Simulation summary

Crystal  Symmetry  Case  observed  Method  Remark  Result
Bi2Cu2O2TeSe  P4mm, tetragonal  electrons as charge carriers  -  HSE06+SOC  -  Seebeck coefficient at 900 K (doping 1e+18 per cm³) -24 μV/K; Seebeck coefficient at 900 K (doping 1e+19 per cm³) -65 μV/K; Seebeck coefficient at 900 K (doping 1e+20 per cm³) -152 μV/K
silver zinc phosphate  P21/c, monoclinic  F_O, on the 4e position, fractional coordinates 0.07, 0.12, 0.19  -  r2SCAN with HSE06 band edges  -  transition level above valence band (+1/-1) 2.88 eV; transition level below conduction band (+1/-1) 0.71 eV
RbIrS2  R-3m  -  -  HSEsol  -  calculated band gap 0.0 eV
Na2Ag2CuCl6  C2/m  -  -  r²SCAN  -  electron mass (along b) 9.8 m_e; electron mass (at 9° from [101]) 13 m_e; electron mass (at 7° from [10−1]) 19 m_e
CaNi4Sn2  I4/mcm, tetragonal  v_Sn^{0}, Sn-rich  -  r²SCAN  ends as Ni on Sn's site beside a vacancy of Ni  formation energy 2.0 eV
SnO2  Pnma  -  SnO2 (P42/mnm): volume = 11.97 Å³/atom (diffraction)  r²SCAN  -  volume 13 Å³/atom
Sc6AlGaO  P42/mmc, tetragonal  -  -  SevenNet-0 (machine-learned potential)  -  formation energy -1.0 eV/atom
BaCuGaP2  P21/c, monoclinic  -  -  r²SCAN  -  calculated band gap 0.3 eV